Simulation summary

* Sc3CrC4 (Immm): r2SCAN+rVV10 largest local moment 2.24 μB, J_s 0.00 T, magnitude of the spin polarisation P at the Fermi energy 0.00 %, min(E_non-FM) − E_FM -267 meV per magnetic atom
* AuAgF5 (P-1, no. 2): r2SCAN ratio of bulk to shear moduli (K/G) 2.50, longitudinal speed of sound 2.83 km s⁻¹, transverse acoustic velocity 1.45 km s⁻¹, average sound velocity 1.62 km s⁻¹, Θ_D 194 K, minimum lattice contribution to the thermal conductivity 0.52 W/mK
* ZnRh9Mo2 (P4/mmm, no. 123): r2SCAN average volume per atom 13.9 Å³ per atom
* Re3MgLa5O16 (P-1, no. 2), (112)-oriented surface, terminated by 2 O, with O beneath, from the bulk band edges: r2SCAN valence band maximum below the vacuum level 4.13 eV
* GaZnScCa (F-43m, no. 216), (110)-oriented surface, thickness t = 9.7 Å: PBEsol surface energy per unit area 1.00 J m⁻²
* monoclinic Mn7LaO12: r2SCAN+U ω_p 2.02 eV, root-mean-square Fermi velocity 3.46 ×10⁵ m/s, product of electrical resistivity ρ and carrier mean free path λ 45.7 ×10⁻¹⁶ Ω m², min. plasma freq. 1.72 eV, ħω_p (max) 2.16 eV, ρ × λ (best axis) 40.4 ×10⁻¹⁶ Ω m²
* Sr5Te4Se (I4/mmm, no. 139), 300 K: r2SCAN+rVV10 κ_L,a 7.2 W/mK, phonon thermal conductivity along b 7.2 W/mK, lattice thermal conductivity along the c axis 4.7 W/mK
* Pt5Se4(001)/PtSe2(0001) interface: r2SCAN+rVV10 work of interfacial separation 0.63 J m⁻², minimum atom–atom distance between film and substrate 2.51 Å, work function of the film minus that of the substrate 0.37 eV
* C14H12BrNO (P21): r2SCAN+rVV10 number of 2p electrons per nitrogen atom in filled states 3.5, N 2p-band center vs. VBM (occupied states) -6.17 eV, number of 4p electrons per bromine atom in filled states 5.0, Br 4p-band center vs. VBM (occupied states) -2.79 eV
* SnTiO3, neutral Sn vacancy in a sheet, 30-atom cell: r2SCAN (remark: doubtful) valence band maximum below the vacuum level 6.10 eV
* CuInO2(11-20)/MoSe2(0001) interface: r2SCAN+rVV10 work of interfacial separation 0.576 J m⁻², minimum atom–atom distance between film and substrate 2.79 Å, dipole potential step across the interface 0.0113 eV
* Mg2Cu3SbO6 (R-3c, no. 167): r2SCAN+U, scaled to measurement Mn²⁺ emission energy (r2SCAN+U) 1.61 eV
* Zr8Si (I4/mmm, no. 139): r2SCAN bulk resistivity times mean free path along the axis where the product is largest 17.5 ×10⁻¹⁶ Ω m²
* BaZn3V2O10H2 (R-3m, no. 166), vacancy on the H sublattice (v_H), at the chemical potential limit most favorable to the defect: r2SCAN with HSE06 band edges (remark: further charges may be stable; By its imaginary polar vibration the perfect crystal would distort at 0 K, and these numbers are for the undistorted form) formation energy for E_F in the middle of the band gap 0.80 eV
* PbSi3O8 (P3_221, no. 154): G0W0 from r2SCAN (with r2SCAN's spin-orbit coupling added) calculated direct QP gap (G₀W₀+SOC) 5.04 eV, calculated minimum direct gap minus fundamental gap from G0W0 with spin-orbit coupling 0.00 eV
* In2Li2STe3 (C2, no. 5): r2SCAN low-frequency dielectric constant 9.1
* YAu4Ga (P2/m): r2SCAN average volume per atom 19.5 Å³ per atom
* Rb4B9S9 (P-1, no. 2): r2SCAN highest infrared-active longitudinal optical mode frequency 1018 cm^-1
* wurtzite GaN (P63mc), Al on Ga's site next to Be on Ga's site: HSE06 complex binding energy for Fermi level at the valence band maximum (energy cost of separating the pair) 0.00 eV, complex binding energy for Fermi level in the middle of the gap (energy cost of separating the pair) -0.02 eV, complex binding energy for Fermi level at the conduction band minimum (energy cost of separating the pair) -0.02 eV, complex binding energy for neutral defects (energy cost of separating the pair) 0.00 eV
* Mn5WTa4 (P4/mmm, no. 123): r2SCAN incompressibility 265 GPa
* SnCoTi (P-62m, no. 189): r2SCAN E_form -0.29 eV/atom
* In4Ti2Zr (I4/mmm, no. 139): r2SCAN bulk resistivity times mean free path along the axis where the product is largest 20.6 ×10⁻¹⁶ Ω m², degree of transport spin polarisation -40 %
* Sc2Fe2Si2C (C2/m): r2SCAN shear modulus G 89.9 GPa, modulus of elasticity in tension 225 GPa, Poisson's ratio (μ) 0.25, density 4.71 g/cc, bulk modulus B 151 GPa, universal anisotropy index A^U 0.36
* amorphous Al0.68Mg0.32O1.008N0.221: r2SCAN+rVV10 (remark: a learned potential made the glass) density 3.047 g/cc, modulus of elasticity in tension 153.603 GPa, average cation CN 4.420, average bond length 1.894 Å, formation energy per atom -2.764 eV/atom
* CoNa2Si4O10 (P-1, no. 2): r2SCAN+U hole eff. mass (10° from a) 28 m_0
* CoEr3I3 (P2_1/m, no. 11), (10-1)-oriented surface, NSP calculation: r2SCAN+rVV10 surface energy per unit area 0.26 J m⁻²
* Zn3Au5Ag (P6_3/mcm, no. 193): r2SCAN ω_p 7.79 eV, root-mean-square Fermi velocity 11.9 ×10⁵ m/s, product of electrical resistivity ρ and carrier mean free path λ 10.1 ×10⁻¹⁶ Ω m², min. plasma freq. 7.24 eV, ħω_p (max) 8.05 eV, ρ × λ (best axis) 9.89 ×10⁻¹⁶ Ω m²
* Fm-3m RbF(100) on P63/mmc Al5C3N(0001): r2SCAN+rVV10 with HSE06 band edges valence band step from the substrate to the film -5.81 eV, conduction band step from the substrate to the film -0.37 eV
* Ru3TiSc2 (P4/mmm, no. 123): r2SCAN ω_p 6.12 eV, root-mean-square Fermi velocity 6.19 ×10⁵ m/s, product of electrical resistivity ρ and carrier mean free path λ 8.88 ×10⁻¹⁶ Ω m², min. plasma freq. 5.73 eV, ħω_p (max) 6.31 eV, ρ × λ (best axis) 8.47 ×10⁻¹⁶ Ω m²
* ZrNbB2 (Amm2): r2SCAN E_form -0.78 eV/atom
* PtMn2Cr (P4/mmm, no. 123): r2SCAN+SOC μ_orb of Cr (spins ∥ c) 0.007 μB, μ_orb of Cr (spins ∥ a) -0.001 μB
* ZnO (zinc oxide), temperature: 300: Boltzmann equation in PET-MAD, on a structure that the potential relaxed and DFT didn't relative coherence contribution to the lattice thermal conductivity at 300 K (BTE, machine-learned potential) 0.21 %, 4-phonon scattering normalised by total scattering for heat-transporting modes at 300 K (phonon Boltzmann equation, MLFF) 13.9 %, κ-weighted median phonon MFP (MLIP, BTE, 300 K) 131.3 nm, BTE-calculated a-axis lattice thermal conductivity κ_L at T = 300 K using a machine learning potential (MLP) 51.00 W/mK, lattice thermal conductivity along the b axis at 300 K from the Boltzmann transport equation with a machine-learning potential 51.00 W/mK, κ_ph ∥ c (300 K, BTE, ML potential) 60.39 W/mK [experiment: thermal conductivity 60 W/(m K) (wurtzite, in the basal plane), thermal conductivity 55 W/(m K) (along c, 295 K, time-domain thermoreflectance)]